Calculations on amorphous Ge₂₉Se₅₃Si₁₈ with r²SCAN+rVV10 (remark: a learned potential made the glass; its conductivities tend to be high) yield a 300 K min. thermal conductivity (Cahill-Pohl) of 0.34 W/(m K), a high-temperature minimum thermal conductivity (Cahill model) of 0.35 W/(m K), a P-wave velocity V_P of 2.71 km s⁻¹ and a transverse sound velocity v_t of 1.52 km s⁻¹. Calculations on the La-Al-Sn compound La₅Al₂Sn₅ (space group C2/m) with r2SCAN yield a number of electrons in occupied 5d states per La atom of 2.2, an occupied La 5d band center relative to the Fermi level of -1.80 eV, a number of electrons in occupied 4f states per La atom of 0.1, an occupied La 4f band center relative to the Fermi level of -1.39 eV, a number of electrons in occupied 3p states per Al atom of 2.1 and an occupied Al 3p band center relative to the Fermi level of -2.79 eV. With r²SCAN+rVV10, we obtain for the rubidium thorium chloride Rb₂ThCl₆ (space group P2₁/c) a number of electrons in occupied 4p states per Rb atom of 6.0, a centre of gravity of the occupied Rb 4p states with respect to the top of the valence band of -8.11 eV, a number of electrons in occupied 6d states per Th atom of 2.1, a number of electrons in occupied 5f states per Th atom of 0.6, a centre of gravity of the occupied Th 5f states with respect to the top of the valence band of -0.51 eV and a number of electrons in occupied 3p states per Cl atom of 5.5. Calculations on Dy substituting for Ba (Dy_Ba) in BaNO₃Cl (space group Pnma) (in equilibrium with the competing phases the host would decompose into) with r²SCAN with HSE06 band edges (remark: further charges may be stable) yield a formation energy (charge +1, Fermi level at VBM) of 0.59 eV, a formation energy (charge 0, Fermi level at VBM) of 4.29 eV and a formation energy (charge -1, Fermi level at VBM) of 7.79 eV. Measurements on YMg (Pm-3m) find a volume of 27.37 Å³/atom (diffraction). With r2SCAN, we obtain for B2 YMg (space group Pm-3m) an average volume per atom of 27.8 A^3/atom. With r2SCAN, we obtain for the Er-Au-In compound ErAu₂In (space group Fm-3m) an Im ε_inter at ħω = 0.5 eV of 16, an Im ε_inter at ħω = 0.75 eV of 47, an Im ε_inter at ħω = 1 eV of 46, an Im ε_inter at ħω = 1.25 eV of 38, an Im ε_inter at ħω = 1.5 eV of 34 and an Im ε_inter at ħω = 2 eV of 10. Calculations on holes in AgCu(BF4)2 (space group P-3m1) with r²SCAN+SOC (remark: The undoped crystal's own electrons and holes change the coefficient by 10 μV/K or more up to 10¹⁹ per cm³ at 600 K and up to 10²⁰ at 900 K, and the second set's often at heavier doping and lower temperature too. Those values, of which some even have their sign reversed, hang on the gap, and on giving electrons and holes the same relaxation time. r2SCAN usually makes a gap too narrow. HSE06 gives these bands a gap of 3.28 eV; The holes are so heavy that they may hop rather than move in bands, which the calculation assumes) yield a maximum power factor per unit relaxation time (PF/τ) at 300 K of 0.14 ×10¹⁰ W/(m K² s), a maximum power factor per unit relaxation time (PF/τ) at 600 K of 0.078 ×10¹⁰ W/(m K² s) and a maximum power factor per unit relaxation time (PF/τ) at 900 K of 0.063 ×10¹⁰ W/(m K² s). Calculations on Mg vacancy in MgCdTe2 (space group Cm) (site 2a at 0.25 0 0.75) with r²SCAN+rVV10 with HSE06 band edges (remark: further charges may be stable) yield a no-phonon line energy for electron trapping by the defect in charge state -1 of 1.33 eV, a reorganization energy for electron capture by the q = -1 defect of 0.33 eV, an average phonon energy for electron capture in charge state -1 of 11 meV, a Huang–Rhys factor (lower bound) for electron capture in the -1 charge state of 29.4, a classical activation energy for non-radiative electron capture by a centre of charge -1 of 0.76 eV and a peak emission energy E_em for electron capture at charge -1 (if radiative) of 1.00 eV. With r2SCAN, we obtain for Ta₂₉AsN₅₀ (space group Amm2) an elastic shear modulus of 107 GPa and a tensile modulus of 280 GPa. Calculations on the Ba-Mg-Zn compound BaMgZn₂ (space group Pnma) with r2SCAN yield an incompressibility of 33 GPa. With r2SCAN, we obtain for the W-Co-Ni compound WCoNi₄ (space group C2/m) a magnetic polarization J of 0.53 T and a spin polarization at E_F of -50 %. Calculations on benitoite-type SnBaSi₃O₉ with r2SCAN yield a vibrational Helmholtz energy A_vib at 50 K of 88 meV atom⁻¹, a vibrational Helmholtz energy A_vib at 100 K of 87 meV atom⁻¹, a vibrational Helmholtz energy A_vib at 200 K of 79 meV atom⁻¹, a vibrational Helmholtz energy A_vib at 298 K of 64 meV atom⁻¹, a vibrational Helmholtz energy A_vib at 600 K of -12 meV atom⁻¹ and a vibrational Helmholtz energy A_vib at 1000 K of -164 meV atom⁻¹. Calculations on CaGaAsO (space group P63mc) with SevenNet-l3i5 (machine-learned potential) yield an average volume per atom of 19.2 A^3/atom. With r²SCAN+rVV10, we obtain for the yttrium bismuth selenide YBiSe₃ (space group P2₁/m) (T = 600 K) a cubic anharmonic force as a percentage of the harmonic force at classical thermal displacements of 28, a % of heat-carrying phonon scattering from 4ph processes of 16 and a tunnelling contribution as a percentage of thermal conductivity of 19. Calculations on the lead tin mercury sulfide Pb₂Sn₂HgS₅ (space group Cm) (Cm atomic arrangement with 50% mixed pairs) with PBEsol yield an energy relative to the Cm ordering with 14% unlike pairs of -1.122 meV atom⁻¹. Calculations on Mg2HfO4 (space group C2/m) with r2SCAN yield a stiffness coefficient c11 of 191 GPa, a stiffness coefficient c12 of 83.9 GPa, a stiffness coefficient c13 of 113 GPa, a stiffness coefficient c22 of 273 GPa, a stiffness coefficient c23 of 97.0 GPa and a stiffness coefficient c33 of 260 GPa. With r2SCAN, we obtain for the Ni-Pt-Zn compound Ni₂Pt₂Zn₃ (space group C2/m) a V_zz(Ni) of -0.40 ×10²¹ V/m², a η_Q(Ni) of 0.00, a magnitude of C_Q(Ni) of 1.57 MHz and a highest-frequency Ni NQR line of 0.785 MHz. With r2SCAN, we obtain for the bismuth gallium oxide BiGaO₃ (space group Pnma) a V_zz(Bi) of -14.3 ×10²¹ V/m², a η_Q(Bi) of 0.12, a magnitude of C_Q(Bi) of 145 MHz, a highest-frequency Bi NQR line of 24.2 MHz, a V_zz(Ga) of 0.34 ×10²¹ V/m² and a η_Q(Ga) of 0.96. With r2SCAN, we obtain for FeLaGeSi (space group P2₁/m) a V_zz(Ge) of -9.82 ×10²¹ V/m², a η_Q(Ge) of 0.71, a magnitude of C_Q(Ge) of 46.5 MHz, a highest-frequency Ge NQR line of 7.43 MHz, a V_zz(Si) of 1.33 ×10²¹ V/m² and a η_Q(Si) of 0.29. Calculations on ScCuAl5 (space group P4/mmm) with r2SCAN yield a wavelength of the reflectance dip of 720 nm and a reflectivity at the bottom of the spectral dip of 49 %. With HSE06, we obtain for NaLi₂C₂O₆ (space group P-1) a largest unsigned sphere-projected magnetic moment among oxygen sites of 0.14 Bohr magnetons. With PET-MAD-S 1.6 (machine-learned potential), we obtain for IrRu7 (space group Fm-3m) an incompressibility of 261 GPa. Calculations on an O monovacancy (V_O) in magnesium cadmium zinc oxide Mg₆CdZnO₈ (space group P4/mmm) (Wyckoff position 2f (0, 0.5, 0)) with r²SCAN with HSE06 band edges (remark: further charges may be stable) yield an emission linewidth at 300 K for electron capture by the +1 charge state of 0.61 eV. Calculations on CrSbS (space group P2₁3) with r2SCAN yield a Curie temperature (Tc) of 230 K, a mean-field estimate of the ordering temperature of 296 K, an asymptotic Curie temperature of 296 K, a bandwidth of the spin-wave dispersion of 67 meV, a magnon stiffness of 148 meV Å² and an exchange stiffness parameter of 3.0 pJ/m.